hexagonal InPdY (P6̄2m, #189) by r2SCAN => plasma energy 3.67 eV, root-mean-square Fermi velocity 3.66 ×10⁵ m/s, product of resistivity and mean free path 16.5 ×10⁻¹⁶ Ω m², minimum unscreened plasma frequency 2.81 eV, maximum Drude plasma frequency 4.96 eV, resistivity scaling figure of merit ρλ for the best axis 9.63 ×10⁻¹⁶ Ω m²
MoWPt6Cu4 (I4/mmm) by SevenNet-0 (machine-learned potential) => ΔHf -0.25 eV/atom
orthorhombic Si₆Se (Cmcm, #63) by HSE06 => theoretical smallest valence-to-conduction band separation at the same k-point 0.63 eV, bandgap calculated with spin–orbit coupling (SOC) 0.62 eV
hexagonal ordered SiAs₀.₅P₀.₅ (P6̄m2, #187), temperature: 300 by HSE06+D3 => κL,c (300 K, BTE, HSE06) 2.88 W/m-K
cubic Sn₂CoPuCe₆ (Fm3̄m, #225) by r2SCAN => D(EF) 0.57 per eV per atom
KNiRhS3 (P21/m) by r2SCAN shifted to the HSE06 gap => theoretical E_onset − Eg 0.37 eV, direct-transition absorption onset at α = 10 × 10⁴ cm⁻¹ 2.26 eV, 589 nm absorption coefficient due to k-conserving transitions 2.2 per μm, ideal solar cell efficiency for a 0.5 μm thick absorber with direct absorption only 16.4 %
rhombohedral W₃Nb₄ (R3̄m, #166) by r2SCAN => K0 233 GPa
monoclinic SnPuTl₂Te₄ (P2/m, #10) by r2SCAN+rVV10 => ρλ along the worst axis 605 ×10⁻¹⁶ Ω m²
monoclinic Nb₃La₃Sr₂O₁₄ (C2, #5) by r2SCAN => average volume per atom 14.6 Å³ per atom
rhombohedral Al₃BaBr₁₂ (R3c, #161) by r2SCAN+rVV10 => Ba-site Vzz -0.59 ×10²¹ V/m², quadrupole asymmetry parameter for barium 0.00, magnitude of e²qQ/h at the Ba site 3.39 MHz, frequency of the uppermost Ba NQR line 1.69 MHz, Al-site Vzz -1.02 ×10²¹ V/m², quadrupole asymmetry parameter for aluminum 0.28
monoclinic YCa₂SrTe₄ (P2/m, #10) by r2SCAN+rVV10 => stiffness coefficient c11 81.6 GPa, stiffness coefficient c12 23.3 GPa, stiffness coefficient c13 32.4 GPa, stiffness coefficient c22 81.5 GPa, stiffness coefficient c23 33.9 GPa, stiffness coefficient c33 72.0 GPa
monoclinic PuO₄H₂ (C2/m, #12) by r2SCAN+rVV10 => hole effective mass along a 1.4 m0, hole effective mass along b 16 m0
RbAg3S2 (C2/m) by r2SCAN => average volume per atom 23.2 Å³ per atom; vs lab value: volume 23.08 Å³/atom (diffraction)
KAgNpBr6 (P-31c) by r2SCAN+rVV10 shifted to the HSE06 gap => ordinary refractive index at 589 nm 1.98, refractive index n in the crystallographic c direction at λ = 589 nm 1.92
NaFe(SO4)2 (C2/m) by HSE06 => max abs(m) in Fe atomic spheres 4.08 Bohr magnetons
tetragonal Pd₂PrAs₂ (I4/mmm, #139) by r2SCAN => D(EF) 0.28 per eV per atom
monoclinic ZrSc₂Li₂Se₆ (C2/m, #12) by HSE06 => theoretical energy band gap 1.62 eV
Y2ZrPt9 (P4/mmm) by r2SCAN => unscreened Drude plasma energy 4.14 eV, lowest principal unscreened plasma frequency 4.07 eV, ħω of the lowest plasmon 12.94 eV, opaque-surface solar absorptance α_sol 45 %, fraction of daylight transmitted by a 10-nm-thick film 10 %, width of the photon-energy range with hyperbolic dispersion 0.00 eV
C2/c Cu6Sn5(001) on Pm-3m TbMg(110) by r2SCAN+rVV10 => work of interfacial separation 2.55 J m⁻², d_min (film–substrate) 2.51 Å, work function of the film minus that of the substrate 0.82 eV
monoclinic Ti₄Sc₂O₉ (Cc, #9) by r2SCAN+U => stiffness coefficient c44 86.3 GPa, stiffness coefficient c55 77.1 GPa, stiffness coefficient c66 74.9 GPa, stiffness coefficient c15 1.7 GPa, stiffness coefficient c25 5.5 GPa, stiffness coefficient c35 4.9 GPa
quartz-type BPO₄ by r2SCAN => average volume per atom 9.6 Å³ per atom; vs lab value: volume 9.48 Å³/atom (diffraction)
hexagonal NiCo₃ (P6₃/mmc, #194) by r2SCAN+DMFT at 600 K with a fixed double counting => magnetic-ion contribution to the states at the poorer edge of the DMFT gap (0 if there is no gap or a wide band sets it) 0.00 %, site-averaged persistent magnetic moment μ_Co in DMFT 0.76 Bohr magnetons
tetragonal RuSc₂Mg (P4/mmm, #123) by LDA => lowest ω_opt(Γ) (< 0 if imaginary) 137.0 1/cm
Mg (0001) [P6₃/mmc] with a PtGe₂ (110) [Pnnm] overlayer by r2SCAN+rVV10 => work of interfacial separation 1.49 J m⁻², d_min (film–substrate) 2.65 Å, work function of the film minus that of the substrate 0.587 eV